Computed values

crystal & symmetry & method & result & expt. \\
\hline
Mg₂ZnO₃ & No. 10 & AM05 & calculated largest gap near EF 2.704 eV; calculated energy gap between occupied and unoccupied states 2.704 eV & - \\
BaPdPtIn₂ & No. 107 & LDA & density ρ 9.68 g/cm³; total density of states (TDOS) at EF 0.56 per eV per atom & - \\
KFeF4 & I41/a & r²SCAN+U & density ρ 3.01 g/cm³ & - \\
AgAlTe₂ & No. 122 & PBE+D3 & volume per atom 30.8 A^3/atom & volume = 29.31 Å³/atom (diffraction) \\